Computed values

| formula | symmetry | system | method | remark | result | experiment |
|---|---|---|---|---|---|---|
| GdCsSiO<sub>4</sub> | I-4, tetragonal | - | DFT-r2SCAN | - | calculated min. direct gap 4.13 eV | - |
| NaCl-type BaS | - | - | GW (G0W0 from LDA) | - | calculated band gap E<sub>g</sub> 3.6 eV | band gap 3.81 eV (an indirect gap, at an unstated temperature) |
| YLiS<sub>2</sub> | P-3m1, trigonal | - | r²SCAN+rVV10 | - | formation enthalpy -2.1 eV atom⁻¹ | - |
| B2 AlCo | - | - | PET-MAD-S 1.6 (machine-learned potential) | - | average volume per atom 11 Å³ per atom | - |
| HgCuCs<sub>2</sub>F<sub>6</sub> | I4/mmm, tetragonal | - | DFT-r2SCAN | - | average volume per atom 18 Å³ per atom | - |
| B1 ScS | - | pressure: 4 GPa | DFT (LDA) | without LO-TO splitting | highest Γ-point phonon frequency 362 cm^-1 | - |
| Mn<sub>5</sub>Co<sub>4</sub>S<sub>8</sub>Cl<sub>2</sub> | Pmm2, orthorhombic | - | r²SCAN+rVV10 | the magnetic order is undecided | magnetic moment 0.3 Bohr magnetons per atom | - |
| AgRh<sub>2</sub>Ce | P4/mmm, tetragonal | - | DFT-PBE | - | formation enthalpy -0.5 eV atom⁻¹ | - |